First-principles data

* Br6 Mg1 Sn1 (R-3), -3% biaxial strain parallel to (0001): DFT (PBEsol) lowest zone-centre optic mode frequency (negative when imaginary) 46.31 cm-1
* Cr1 Ni2 (Cmcm): SevenNet-0 (machine-learned potential) lowest zone-centre optic mode frequency (negative when imaginary) 126.5 cm-1
* Al1 In1 La1 Y1 (F-43m): rev-vdW-DF2 lowest zone-centre optic mode frequency (negative when imaginary) 121.4 cm-1
* Ca2V2S3O3 (Fmm2): PET-OMat-S (machine-learned potential) (remark: not the ground state; doubtful: it relaxed to a cell whose proportions differ from the given one's by over 8%) lowest zone-centre optic mode frequency (negative when imaginary) -87.05 cm-1
* Ge1 Mg2 Si1 Sr2 (P4mm), -0.75% uniaxial deformation along [110]: hybrid DFT (HSE06) lowest zone-centre optic mode frequency (negative when imaginary) 95.34 cm-1
* Mg1 S1 Se2 Zn2 (Cm): DFT (PBEsol) lowest zone-centre optic mode frequency (negative when imaginary) 65.93 cm-1, mean clamped-ion dielectric constant 6.034, direction-averaged lattice contribution to the thermal conductivity at 300 K 10.74 W m-1 K-1, average κL at 300 K (isotopically pure) 11.14 W m-1 K-1, n_avg (long-wavelength limit, mean over directions) 2.456
* Ir2 V1 Zn1 (P4/mmm), at 8 GPa: DFT (r2SCAN) lowest zone-centre optic mode frequency (negative when imaginary) 93.93 cm-1
* fct iron platinum: MEAM (force field) lowest zone-centre optic mode frequency (negative when imaginary) 172.7 cm-1
* Pt2CuAu (I4/mmm): PET-OMAD-S (machine-learned potential) lowest zone-centre optic mode frequency (negative when imaginary) 93.08 cm-1
* Cr1 Ta4 W1 (P4/mmm): SevenNet-l3i5 (machine-learned potential) lowest zone-centre optic mode frequency (negative when imaginary) 53.32 cm-1
* Ga1 In3 Sb4 (Pmm2): DFT (PBEsol) lowest zone-centre optic mode frequency (negative when imaginary) 35.41 cm-1, direction-averaged lattice contribution to the thermal conductivity at 300 K 9.180 W m-1 K-1, average κL at 300 K (isotopically pure) 9.228 W m-1 K-1
* MgPb2SnS4 (P2/m), +2.4% uniaxial strain along [100]: DFT (PBEsol) lowest zone-centre optic mode frequency (negative when imaginary) 41.96 cm-1
* As2 Pd2 Y1 (P-3m1): PET-OMat-S (machine-learned potential) lowest zone-centre optic mode frequency (negative when imaginary) 68.59 cm-1
* Bi2 La1 Pd1 (P4/nmm): SevenNet-l3i5 (machine-learned potential) lowest zone-centre optic mode frequency (negative when imaginary) 25.40 cm-1
* YHfAu4 (P4/mmm): PET-OMAD-S (machine-learned potential) lowest zone-centre optic mode frequency (negative when imaginary) 60.64 cm-1
* As4 Hg1 Mg4 Zn3 (P1): MACE-MPA-0 (machine-learned potential) (remark: doubtful: it relaxed to a cell whose proportions differ from the given one's by over 8%) lowest zone-centre optic mode frequency (negative when imaginary) 35.62 cm-1
* Cd3 S4 Se1 Zn2 (Cm): DFT (PBEsol) lowest zone-centre optic mode frequency (negative when imaginary) 45.99 cm-1
* CuAlSi2O6 (R32): SevenNet-0 (machine-learned potential) lowest zone-centre optic mode frequency (negative when imaginary) -323.7 cm-1
* ZrPtRuZn (F-43m): HSEsol lowest zone-centre optic mode frequency (negative when imaginary) 167.3 cm-1
* Cd2 O8 Sn3 (C2/m): hybrid DFT (HSE06) lowest zone-centre optic mode frequency (negative when imaginary) 91.16 cm-1
* Mg₂C₃ (magnesium sesquicarbide) (C2/m), +1.5% biaxial strain parallel to (100): PET-MAD-S 1.6 (machine-learned potential) lowest zone-centre optic mode frequency (negative when imaginary) 211.0 cm-1
* Z-phase NbCrN, +4.5% [100]/[001] shear strain: hybrid DFT (HSE06) lowest zone-centre optic mode frequency (negative when imaginary) 146.0 cm-1
* Sn4S2Se5Te (P3m1): rVV10 lowest zone-centre optic mode frequency (negative when imaginary) 15.44 cm-1
* epsilon-Au₃In, -1.5% biaxial strain parallel to (001): DFT (r2SCAN) lowest zone-centre optic mode frequency (negative when imaginary) 33.39 cm-1
* 3R-molybdenum diselenide (R3m), -0.8% uniaxial deformation along [0001]: rev-vdW-DF2 lowest zone-centre optic mode frequency (negative when imaginary) 165.5 cm-1, direction-averaged lattice contribution to the thermal conductivity at 300 K 28.86 W m-1 K-1, lattice thermal conductivity perpendicular to the c axis at 300 K 41.52 W m-1 K-1, κL,c(300 K) 3.553 W m-1 K-1, average κL at 300 K (isotopically pure) 31.48 W m-1 K-1 [experiment: unstrained MoSe2 (P63/mmc): thermal conductivity 2.5 W/(m K) (along c, 295 K, time-domain thermoreflectance), thermal conductivity 30 W/(m K) (in the basal plane, 295 K, frequency-domain magneto-optical Kerr effect)]
* Si1 Ti3 (Pm-3n): DFT (PBEsol) lowest zone-centre optic mode frequency (negative when imaginary) 165.8 cm-1
* SnTeS4 (C2/m): HSE06+D3 lowest zone-centre optic mode frequency (negative when imaginary) -90.59 cm-1
* Ba2 Ge1 O6 Zr1 (Fm-3m): DFT (PBEsol) (remark: doubtful) lowest zone-centre optic mode frequency (negative when imaginary) 127.0 cm-1
* W5MoSi2 (P-4m2): PET-MAD-S 1.6 (machine-learned potential) lowest zone-centre optic mode frequency (negative when imaginary) 115.9 cm-1
* Ba1 Ca1 Mg1 (I4mm): hybrid DFT (HSE06) lowest zone-centre optic mode frequency (negative when imaginary) 87.24 cm-1
* Fe9 Ge1 (C2/m): DFT (PBEsol) lowest zone-centre optic mode frequency (negative when imaginary) 140.4 cm-1
* ZnHg3Se4 (R3m): Stillinger-Weber (force field) lowest zone-centre optic mode frequency (negative when imaginary) 30.40 cm-1